## Ge2N2O (space group Cmc21), -0.75% uniaxial strain along [100]
r2SCAN meta-GGA results
cell volume per atom: 13.8 Å³ per atom
experiment: unstrained Ge2N2O (Cmc21): volume 13.68 Å³/atom (diffraction)